First-principles data

At the r²SCAN + SOC level, K2UO4 (I4/mmm) shows a ratio of a-axis electrical conductivity to relaxation time at 900 K without doping of 0.00061 ×10¹⁸ per Ω m s and an undoped electrical conductivity over relaxation time along the c axis at 900 K of 3.8e-06 ×10¹⁸ per Ω m s.
According to HSE06, a vacancy–vacancy defect pair (Va_As–Va_Ga) in CuAu-I ordered InGaAs₂ (P4̄m2) (an ordered alloy) (remark: v_Ga can rearrange into a lower defect) has an association energy for Fermi level at the valence band maximum (positive = bound) of 1.81 eV, an association energy for Fermi level in the middle of the gap (positive = bound) of 1.81 eV, an association energy for Fermi level at the conduction band minimum (positive = bound) of 1.79 eV and an association energy for neutral defects (positive = bound) of 2.44 eV.
At the r²SCAN shifted to the HSE06 gap level, tetragonal CsBC₄N₄ (I4₁/a) shows a photon energy at which the direct absorption coefficient reaches 1 μm⁻¹ of 7.98 eV, a calculated onset energy in excess of the band gap E_g of 0.07 eV, a photon energy at which the direct absorption coefficient reaches 10 μm⁻¹ of 8.10 eV, an α_dir(589 nm) of 0.00 per μm and an ideal PCE at 0.5 μm absorber thickness (direct transitions only) of 0.0 %.
According to r²SCAN, the 193Ir Mössbauer spectrum of tetragonal V₅W₂Ir (I4/mmm) has an Ir isomer shift relative to Ir metal of 1.84 mm/s.
According to r²SCAN+U and HSE06, SrLaFeO4 (I4mm) has a high-frequency dielectric constant of 4.58, a lattice contribution to the permittivity ε_latt of 32.8, an optical refractive index of 2.14, a Δn of 0.004, a reflectance R (hν < E_g) of 0.132 and an electronic dipole polarizability of 12.4 Å³ per formula unit.
According to r²SCAN+rVV10, the (100) surface of HgIn4Te3 (Pmn21) (ending in HgIn2Te over In) has an E_vac − E_F of 4.37 eV.
According to r²SCAN+rVV10, tetragonal vanadium monotelluride (P4/nmm) has a second-order elastic constant C11 of 53.3 GPa, a second-order elastic constant C12 of 30.3 GPa, a second-order elastic constant C13 of 11.2 GPa, a second-order elastic constant C33 of 33.4 GPa, a second-order elastic constant C44 of 15.2 GPa and a second-order elastic constant C66 of 35.1 GPa.
At the r²SCAN+rVV10 shifted to the HSE06 gap level, tetragonal Rb₂ZnSnSe₄ (I4̄2m) shows a n_∞ of 2.32, a high-frequency dielectric constant of 5.37, a refractive index at 589 nm of 2.48, an optical birefringence (λ → ∞) of 0.239, an optical anisotropy Δn (589 nm) of 0.287 and a V_d of 9.1.
According to r²SCAN, B2 zirconium cobalt (Pm3̄m) has a largest phonon frequency in the Brillouin zone of 239 cm⁻¹, a first moment of the normalized phonon density of states of 162 cm⁻¹, a Debye temperature θ_D from the average phonon frequency of 311 K, a largest phonon band gap of 0 cm⁻¹, a zero-point energy of 30.1 meV/atom and an isochoric specific heat capacity (298 K) of 0.315 J/(g K). Experimentally, ZrCo (Pm-3m) has a Debye temperature of 347 K (polycrystal, from elastic constants, from ultrasonic elastic moduli at 3 K).
At the r²SCAN with HSE06 band edges level, a vacant sulfur site in monoclinic CuGaOS (P2₁/c) (in the growth that favours it most) (remark: further charges may be stable) shows a formation energy (charge 0, Fermi level at VBM) of 1.53 eV.
According to r²SCAN, rhombohedral Ca₂Mg₇ (R3̄m) has a D(E_F) of 0.52 per eV per atom.
At the r²SCAN+rVV10 shifted to the HSE06 gap level, Rb7K5O6 (Amm2) shows a calculated onset energy in excess of the band gap E_g of 0.27 eV, a photon energy at which the direct absorption coefficient reaches 10 μm⁻¹ of 2.90 eV, an α_dir(589 nm) of 1.5 per μm and an ideal PCE at 0.5 μm absorber thickness (direct transitions only) of 17.8 %.